First-principles data

Cs2Np2O7 (space group C2/m)
functional: r2SCAN
volume per atom: 19 Å3/atom

YAlN2 (space group P3m1), -0.8% biaxial strain in the (0001) plane
functional: PBEsol
volume per atom: 14 Å3/atom

Pd2AgH2 (space group I4/mmm)
functional: r2SCAN
volume per atom: 10 Å3/atom

CuZnO2 (space group I-42d)
functional: r2SCAN
volume per atom: 12 Å3/atom

Sb2Te3 (space group C2/m)
functional: optB86b-vdW
volume per atom: 33 Å3/atom
experiment: Sb2Te3 (R-3m): volume 31.24 Å³/atom (diffraction)

BV2 (space group P-3m1)
functional: PBE
volume per atom: 11 Å3/atom

hexagonal La2O2S, P = 16 GPa
functional: PET-OMAD-S (machine-learned potential)
volume per atom: 17 Å3/atom
experiment: La2O2S (P-3m1) at ambient pressure: volume 19.70 Å³/atom (diffraction)

Eu(N3)F (space group P4/nmm)
functional: r2SCAN
volume per atom: 14 Å3/atom

RbBaP (space group P63/mmc)
functional: r2SCAN+rVV10
volume per atom: 32 Å3/atom

Ga2AlSb3 (space group I-4m2)
functional: PBEsol
volume per atom: 29 Å3/atom

WVC2 (space group P-4m2)
functional: PBEsol
volume per atom: 12 Å3/atom

Cs2NiAlO4 (space group I-4)
functional: r2SCAN+U
volume per atom: 17 Å3/atom

Y2AuIn (space group Fm-3m)
functional: r2SCAN
volume per atom: 25 Å3/atom

SrCr2O4 (space group P21/m)
functional: r2SCAN+U
volume per atom: 13 Å3/atom
experiment: SrCr2O4 (Pmmn): volume 12.51 Å³/atom (diffraction)

BaCu5AgP2 (space group P4/mmm)
functional: r2SCAN+rVV10
volume per atom: 17 Å3/atom

CsLi2F3 (space group Cmc21)
functional: r2SCAN
volume per atom: 14 Å3/atom